| composition | volume of the conventional unit cell [Å³], experimental |
|---|---|
| TbPdIn (Fe2P type, P-62m, Z = 3) | 194.6 |
| PrNi5Sn (P63/mmc, 28 atoms per cell, 1.5 K, neutron powder diffraction) | 412 |
| Cs2CrF6 (K2PtCl6 type, Fm-3m, Z = 4) | 733.9 |
| NaGaH4 (Cmcm, Z = 4, diffraction) | 319.6 |
| C7H5NOS (P21, 30 atoms per cell, 165 K, diffraction) | 329.2 |
| Ag3BO3 (R32, hexagonal axes, Z = 3, single crystal, X-ray diffraction) | 285.4 |
| K2Se (antifluorite, Fm-3m, 12 atoms per cell) | 455.1 |
| Mg2Sn (β, fcc, Fm-3m, 12 atoms per cell) | 314.4 |
| La2O3 (cubic, Ia-3, 80 atoms per cell) | 1453 |
| Hf6Ni8Be15 (G phase, Mg6Cu16Si7 type, Fm-3m, Z = 4) | 1327 |
| MgSiO3 (orthorhombic distorted perovskite, Pnma, Z = 4, single crystal, 300 K, single-crystal XRD in DAC) | 162.3 |
| PdO (tetragonal, P42/mmc, 4 atoms per cell, 493 K) | 49.86 |
| ZrSiO4 (zircon, I41/amd, Z = 4) | 261.3 |
| K2NaInSb2 (Cmce, Z = 8, single crystal, single-crystal X-ray diffraction) | 1613 |
| ZrC (Fm-3m, 8 atoms per cell) | 103.4 |
| Ca5(PO4)3F (apatite, P63/m, 42 atoms per cell, natural green apatite, 0.57 wt% CO2, minor rare earths) | 523.7 |